First-principles data

formula & symmetry & system & theory & remark & result & experimental value \\
\hline
beta-NaFeO2-type ZnGeN2 & - & - & r2SCAN & - & formation energy from the elements -0.34 eV per atom & - \\
InGaZnO4 & No. 10 & Mg–N complex (MgZn–NO), atomically ordered alloy & HSE06 & Mg_Zn–N_O(+4) has rearranged away from the named sites; Mg_Zn–N_O(+4) may not be converged & metastable (3+/4+) thermodynamic transition level above the valence band edge 1.14 eV; metastable (3+/4+) thermodynamic transition level below the conduction band edge 1.84 eV & - \\
Y7AuS5 & No. 63 & - & HSE06 & - & calculated band-gap energy 0.00 eV & - \\
SnNbTe2 & No. 187 & - & r²SCAN+rVV10 & - & mean imaginary part of the interband dielectric function from 800 to 2500 nm 15 & - \\
Ag2CdGeSe4 & No. 7 & - & r²SCAN+rVV10 & - & shear modulus 13 GPa; E 35 GPa & - \\
YCo2As2 & No. 129 & - & r2SCAN & - & ρλ along the worst axis 36.9 ×10⁻¹⁶ Ω m²; spin polarization P of the electric current 26 % & - \\
KAlSbH & No. 160 & - & r2SCAN & - & hole conductivity effective mass (directional harmonic mean) 0.276 m_0 & - \\
MgCdZn2S4 & I-42m & (110) surface, ending in MgCdS2 over Zn2S2, from the bulk band edges & HSE06 & - & E_vac − E_CBM 3.41 eV & - \\
AgCuAl2S4(103) & No. 121 & terminated by half a layer of Ag, with S beneath & r2SCAN & - & vertical relaxation of surface silver (negative towards the centre of the slab) -0.68 Å & - \\
Ag2Zn(CO3)2 & No. 148 & - & r2SCAN & - & bulk modulus 99 GPa & - \\
Ca3Mg9Zn2 & No. 71 & - & r2SCAN & - & shortest Mg–Zn distance 2.85 Å; dNN(Mg–Mg) 2.95 Å; shortest Ca–Zn distance 3.17 Å; shortest Ca–Mg distance 3.33 Å & - \\
ordered ScAs0.5Sb0.5 & No. 166 & - & HSE06 & - & calculated band-gap energy 0.00 eV & - \\
MgV2S2O4 & No. 12 & - & LDA & doubtful: it includes the strain energy of another functional's geometry & formation energy from the elements -2.08 eV per atom & - \\
Y3BiO3 & No. 12 & Y-site vacancy (VY), Wyckoff position 4i (0.13, 0, 0.9), at the chemical potential limit that most favours the defect & r²SCAN with HSE06 band edges & further charges may be stable & defect formation energy with EF halfway between the VBM and CBM 0.12 eV & - \\
Cu2Mg(PO4)2 & No. 1 & - & r²SCAN and HSE06 & signs depend on the cell's orientation & piezoelectric polarisation per unit strain, e31 -0.12 C m⁻²; piezoelectric polarisation per unit strain, e32 -0.15 C m⁻²; piezoelectric polarisation per unit strain, e33 0.03 C m⁻²; piezoelectric polarisation per unit strain, e34 0.05 C m⁻²; piezoelectric polarisation per unit strain, e35 0.09 C m⁻²; piezoelectric polarisation per unit strain, e36 0.01 C m⁻² & - \\
Ti3InN(100) [Pm-3m] with a Ni3P(110) [I-4] overlayer & - & - & r²SCAN+rVV10 & - & ideal work of separation 3.70 J m-2; shortest nearest-neighbor distance across the interface 2.02 Å; contact potential 1.24 eV & - \\
K2SnHBr5 & No. 36 & - & r²SCAN+rVV10 & - & electron occupation of the 3p subshell per potassium atom 6.0; normalized first moment of the occupied K 3p projected density of states about the VBM -13.03 eV; electron occupation of the 5s subshell per tin atom 2.0; normalized first moment of the occupied Sn 5s projected density of states about the VBM -4.96 eV; electron occupation of the 5p subshell per tin atom 1.4; electron occupation of the 1s subshell per hydrogen atom 0.5 & - \\
demicheleite-(Br) (BiSBr) & - & - & HSE06 & - & calculated lowest direct bandgap 2.72 eV & BiSBr (Pnma): smallest direct gap 1.97 eV (nanostructure, diffuse reflectance) \\
Fe6Co5Ir & No. 71 & - & r2SCAN & - & ρλ along the worst axis 11.8 ×10⁻¹⁶ Ω m²; spin polarization P of the electric current 69 % & - \\
Nb2HgZn2Al2Si2 & No. 63 & - & r2SCAN & - & atomic volume 16.4 Å³ per atom & - \\
ZnGa5Bi & P4/mmm & - & r2SCAN & - & hyperbolic bandwidth 0.00 eV; mean imaginary part of the interband dielectric function from 800 to 2500 nm 95 & - \\
Rb2Li14Pb3O14 & No. 71 & Rb-site vacancy (VRb) & r²SCAN with HSE06 band edges & further charges may be stable & number of unpaired spins in charge state 0 1; number of unpaired spins in charge state -1 0.00 & - \\
CsRb3AuICl2 & No. 6 & - & PBEsol & without LO-TO splitting & highest Γ-point phonon frequency 124 cm⁻¹ & - \\
Na3AsSe3 & No. 161 & - & SevenNet-l3i5 (machine-learned potential) & - & atomic volume 26.5 Å³ per atom & - \\